Simulation summary

a learned potential, harmonic, on a structure that the potential relaxed and DFT didn't gives Ba6Pt2TlBi [#38] a lowest Γ-point optical phonon frequency from a machine-learned potential (negative if imaginary) of 32 1/cm, a highest zone-centre mode wavenumber from an ML force field neglecting LO/TO splitting of 114 1/cm, a MLIP-predicted frequency of the softest cell-doubling mode (negative for an unstable mode) of 16 1/cm, a largest imaginary phonon frequency from a machine-learning potential (given as negative, 0 if none) of 0 1/cm, a phonon ω_max (MLIP) of 116 1/cm and a ⟨ω_ph⟩ (ML potential) of 67 1/cm. a learned potential, harmonic, on a structure that the potential relaxed and DFT didn't gives Sc2TiRe2GeB2 [I4cm] (element: Ge) a lowest Γ-point optical phonon frequency from a machine-learned potential (negative if imaginary) of 102 1/cm, a highest zone-centre mode wavenumber from an ML force field neglecting LO/TO splitting of 566 1/cm, a MLIP-predicted frequency of the softest cell-doubling mode (negative for an unstable mode) of 73 1/cm, a largest imaginary phonon frequency from a machine-learning potential (given as negative, 0 if none) of 0 1/cm, a phonon ω_max (MLIP) of 567 1/cm and a ⟨ω_ph⟩ (ML potential) of 284 1/cm. When CaSO4 (Cmcm) is measured, the highest zone-centre phonon is 1160 cm⁻¹ (Raman). a learned potential, harmonic, on a structure that the potential relaxed and DFT didn't predicts that CaSO4 [#62] has a lowest Γ-point optical phonon frequency from a machine-learned potential (negative if imaginary) of 1 1/cm, a highest zone-centre mode wavenumber from an ML force field neglecting LO/TO splitting of 1259 1/cm, a MLIP-predicted frequency of the softest cell-doubling mode (negative for an unstable mode) of -77 1/cm, a largest imaginary phonon frequency from a machine-learning potential (given as negative, 0 if none) of -77 1/cm and a phonon ω_max (MLIP) of 1268 1/cm. PET-MAD, harmonic, on a structure that the potential relaxed and DFT didn't gives Sr2Mg3O5 [#63] a lowest Γ-point optical phonon frequency from a machine-learned potential (negative if imaginary) of 13 1/cm, a highest zone-centre mode wavenumber from an ML force field neglecting LO/TO splitting of 699 1/cm, a MLIP-predicted frequency of the softest cell-doubling mode (negative for an unstable mode) of 6 1/cm, a largest imaginary phonon frequency from a machine-learning potential (given as negative, 0 if none) of 0 1/cm, a phonon ω_max (MLIP) of 699 1/cm and a ⟨ω_ph⟩ (ML potential) of 336 1/cm.